When ZrTaNb$_6$ in #38 is calculated with DFT-r2SCAN, the atomic volume is 18.6 Å^3/atom. We ran DFT-r2SCAN on ScPd$_6$Si$_4$ in #187 and found that its atomic volume is 14.9 Å^3/atom. When VMnRuGe in F-43m is calculated with DFT-r2SCAN, the atomic volume is 12.5 Å^3/atom. We ran DFT-PBEsol on Pb$_2$MgS$_3$ in #139 and found that its atomic volume is 23.5 Å^3/atom. We ran WC on MgTi$_2$Sn in #123 and found that its atomic volume is 18.4 Å^3/atom. We ran r2SCAN+U on V3(PO4)2 in P21/c and found that its atomic volume is 11.6 Å^3/atom. We ran DFT (LDA) on RbCuTe in P-6m2 and found that its atomic volume is 28.6 Å^3/atom. When Ba$_2$LaFe$_3$O$_9$ in #164 is calculated with DFT-r2SCAN, the atomic volume is 12.1 Å^3/atom. When RbGdMnTe$_3$ in #63 is calculated with r2SCAN+rVV10, the atomic volume is 34.7 Å^3/atom. When Ti$_3$MoIr$_2$ in #65 (-1% biaxial strain in the (001) plane) is calculated with OFR2, the atomic volume is 14.7 Å^3/atom. When 1T-NbTe$_2$ is calculated with r2SCAN+rVV10, the atomic volume is 27.2 Å^3/atom. Experiment gives NbTe2 (C2/m) a volume of 26.20 Å³/atom (diffraction). When W$_2$Ga in #164 is calculated with DFT-r2SCAN, the atomic volume is 15.5 Å^3/atom.